Ga$_8$Ag$_2$Pd (C2/m)
functional: r²SCAN
atomic volume: 17.8 Å3/atom

Ir$_3$ZrY$_2$ (P4/mmm)
functional: PET-MAD-S 1.6 (machine-learned potential)
atomic volume: 19.4 Å3/atom

ordered Ba$_{0.75}$Sr$_{0.25}$InP (I4mm)
functional: r²SCAN
atomic volume: 32.3 Å3/atom

VEuF$_6$ (R$\bar{3}$)
functional: r2SCAN+U
atomic volume: 15.4 Å3/atom

ReK$_5$O$_6$ (C2/m)
functional: r²SCAN
atomic volume: 16.5 Å3/atom

Mo$_3$HfO$_8$ (P6$_3$mc)
functional: r²SCAN
atomic volume: 12.0 Å3/atom

KRb3Mg4Bi4 (I4mm)
functional: HSE
atomic volume: 35.6 Å3/atom

InBr (Cmcm)
functional: r2SCAN+D3
atomic volume: 31.4 Å3/atom
measured: volume 32.67 Å³/atom (diffraction)

Ir$_3$RhCa$_2$Sb$_4$ (P$\bar{4}$m2)
functional: r²SCAN
atomic volume: 21.4 Å3/atom

Pd$_3$TaSi$_5$ (Imm2)
functional: GGA-PBEsol
atomic volume: 16.4 Å3/atom

FeCu$_2$I$_4$ (I$\bar{4}$2m)
functional: r²SCAN
atomic volume: 31.6 Å3/atom

scheelite-type WPbO$_4$ (I4$_1$/a)
functional: SevenNet-0 (machine-learned potential)
atomic volume: 15.8 Å3/atom
measured: volume 14.89 Å³/atom (diffraction)

hexagonal WN (P$\bar{6}$m2)
functional: LDA
atomic volume: 9.8 Å3/atom
measured: volume 10.23 Å³/atom (diffraction)

Ta$_4$CN$_3$ (P$\bar{6}$m2)
functional: r²SCAN
atomic volume: 10.9 Å3/atom

Mg2PbSiAs4 (I-4)
functional: BEEF-vdW
atomic volume: 27.4 Å3/atom

TiBa$_2$SiP$_4$ (C2)
functional: r²SCAN
atomic volume: 26.3 Å3/atom

PtNbB (Cmcm)
functional: r²SCAN
atomic volume: 12.7 Å3/atom

OsNiLi$_4$O$_6$ (C2)
functional: r2SCAN+U
atomic volume: 8.8 Å3/atom

Ge3Sn4 (C2/m)
functional: GGA-PBEsol
atomic volume: 24.3 Å3/atom

Sn$_3$Zn$_3$SbP$_5$ (Cm)
functional: r²SCAN
atomic volume: 23.9 Å3/atom

gamma-Si$_3$N$_4$, biaxially strained by +3% in the (111) plane
functional: HSE
atomic volume: 8.6 Å3/atom
measured: unstrained Si3N4 (P63/m): volume 10.39 Å³/atom (200 K, diffraction)

VMo$_2$HfO$_8$ (C222)
functional: r²SCAN
remark: not the ground state
atomic volume: 12.6 Å3/atom

SrB$_2$PbO$_6$ (R$\bar{3}$)
functional: MACE-MPA-0 (machine-learned potential)
atomic volume: 13.1 Å3/atom

GeMoO$_4$ (I4$_1$md)
functional: r2SCAN+U
atomic volume: 10.4 Å3/atom